Values from experiment

Measurements on ErInRh (P-62m, Z = 3, diffraction) yield a volume of the conventional unit cell of 185.3 Å³.
Measurements on Nd2Te2W2O13 (P-1, 38 atoms per cell, 293 K, diffraction) yield a volume of the conventional unit cell of 522.5 Å³.
Measurements on CaNi2Si2 (I4/mmm, Z = 2, diffraction) yield a volume of the conventional unit cell of 153.7 Å³.
Measurements on LaCu2 (P6/mmm, 3 atoms per cell, diffraction) yield a volume of the conventional unit cell of 62.27 Å³.
Measurements on LiNd2IrO6 (P21/c, Z = 2, diffraction) yield a volume of the conventional unit cell of 240.1 Å³.
Measurements on Pr2Re3B6 (C2/c, Z = 4, diffraction) yield a volume of the conventional unit cell of 545 Å³.
Measurements on Hg2Cl2 (β, I4/mmm, Z = 2) yield a volume of the conventional unit cell of 219.2 Å³.
Measurements on C12H10Br2N4Pb (P-1, 29 atoms per cell, 100 K, diffraction) yield a volume of the conventional unit cell of 392.5 Å³.
Measurements on NaSmTiO4 (tetragonal, P4/nmm, 14 atoms per cell, X-ray diffraction) yield a volume of the conventional unit cell of 178.9 Å³.
Measurements on K3NO4 (Pnma, 32 atoms per cell, diffraction) yield a volume of the conventional unit cell of 492.1 Å³.
By experiment, one obtains for Ce3Zn22 (Pu3Zn22 type, I41/amd, 100 atoms per cell) a volume of the conventional unit cell of 1703 Å³.
By experiment, one obtains for Bi4Rh (bcc, Ia-3d, Z = 24) a volume of the conventional unit cell of 3326 Å³.
Measurements on CaMn3V4O12 (cubic AA'3B4O12-type perovskite, Im-3, Z = 2) yield a volume of the conventional unit cell of 406.4 Å³.
By experiment, one obtains for Ag2ZnAlF7 (Imma, Z = 4, powder) a volume of the conventional unit cell of 557 Å³.
By experiment, one obtains for PbSe (Fm-3m, 8 atoms per cell, powder X-ray diffraction) a volume of the conventional unit cell of 230.3 Å³.
By experiment, one obtains for Be2TlBO3F2 (R32, hexagonal axes, 27 atoms per cell, 293 K, diffraction) a volume of the conventional unit cell of 340.3 Å³.
Measurements on Tl2TeCl6 (K2PtCl6 type (J1_1), Fm-3m, 36 atoms per cell) yield a volume of the conventional unit cell of 1040 Å³.
By experiment, one obtains for In2HgSe4 (I-4, Z = 2) a volume of the conventional unit cell of 392 Å³.
By experiment, one obtains for Co2P (P-62m, Z = 3, X-ray powder diffraction) a volume of the conventional unit cell of 98.56 Å³.
Measurements on AlAsO4 (P3121, 18 atoms per cell, diffraction) yield a volume of the conventional unit cell of 245.8 Å³.
Measurements on K3FeC6N6 (Pbcn, 64 atoms per cell, diffraction) yield a volume of the conventional unit cell of 1170 Å³.
By experiment, one obtains for ThCl4 (tetragonal, I41/amd, Z = 4) a volume of the conventional unit cell of 536.1 Å³.
By experiment, one obtains for Ti3In4 (Ti3In4 type, P4/mbm, 14 atoms per cell, 298 K, X-ray diffraction) a volume of the conventional unit cell of 311 Å³.
By experiment, one obtains for H16PbC6N2Cl4 (P21/c, 58 atoms per cell, 173 K, diffraction) a volume of the conventional unit cell of 696.2 Å³.
By experiment, one obtains for ThTeO (P4/nmm, 6 atoms per cell, diffraction) a volume of the conventional unit cell of 128.8 Å³.
By experiment, one obtains for SrRh2 (Fd-3m, 24 atoms per cell, powder) a volume of the conventional unit cell of 460.3 Å³.
Measurements on BaLiP (P63/mmc, 6 atoms per cell, diffraction cell quoted from ICSD 416890) yield a volume of the conventional unit cell of 150.9 Å³.
Measurements on ThB2Ru3 (P6/mmm, Z = 1, diffraction) yield a volume of the conventional unit cell of 81.25 Å³.
By experiment, one obtains for NaCrS2 (caswellsilverite, R-3m, hexagonal axes, 12 atoms per cell) a volume of the conventional unit cell of 212.8 Å³.
By experiment, one obtains for Ag2O (cubic, Pn-3m, 6 atoms per cell) a volume of the conventional unit cell of 106.2 Å³.
By experiment, one obtains for NaErS2 (R-3m, hexagonal axes, 12 atoms per cell, diffraction) a volume of the conventional unit cell of 268.5 Å³.
Measurements on InSe (γ-3R, R3m, hexagonal axes, Z = 6, single crystal) yield a volume of the conventional unit cell of 345.7 Å³.